At the GGA-PBE level, galena (PbS) (space group Fm-3m) (started as Pmmn) (remark: doubtful: it includes the strain energy of another functional's geometry) shows an energy relative to the rocksalt structure of -0.70 meV/atom. At the GGA-PBEsol level, hexagonal lithium iodide shows an energy relative to the rocksalt structure of 9.80 meV/atom. At the r²SCAN+rVV10 level, sodium fluoride (space group P63/mmc) shows an energy relative to the rocksalt structure of 79.75 meV/atom and a Poisson's ratio (Hill average) of 0.371. Experimentally, NaF (Fm-3m) has a Poisson's ratio of 0.24 (single crystal, 300 K, isotropic average of handbook single-crystal elastic constants).